{"formula": "Ga", "sg": "I4/mmm", "xc": "the learned potential PET-MAD, at its own relaxed structure and not DFT's", "volume V after geometry optimisation with a machine-learned force field [Å^3/atom]": 22.30, "MLIP formation energy (MLIP-relaxed structures) [eV/atom]": 0.088, "ML-potential decomposition energy (negative if stable, all structures relaxed with the same potential) [meV/atom]": 88, "experiment": "Ga (Cmcm): volume = 18.63 Å³/atom (220 K, diffraction)"}
{"formula": "K₃Al₂Bi₃", "sg": "Cmcm, no. 63", "xc": "the learned potential PET-MAD, at its own relaxed structure and not DFT's", "volume V after geometry optimisation with a machine-learned force field [Å^3/atom]": 34.68, "MLIP formation energy (MLIP-relaxed structures) [eV/atom]": -0.371, "ML-potential decomposition energy (negative if stable, all structures relaxed with the same potential) [meV/atom]": 42}
{"formula": "ZnPdIrS₄", "sg": "Imma, no. 74", "xc": "the learned potential PET-MAD, at its own relaxed structure and not DFT's", "volume V after geometry optimisation with a machine-learned force field [Å^3/atom]": 18.09, "MLIP formation energy (MLIP-relaxed structures) [eV/atom]": -0.520, "ML-potential decomposition energy (negative if stable, all structures relaxed with the same potential) [meV/atom]": 117}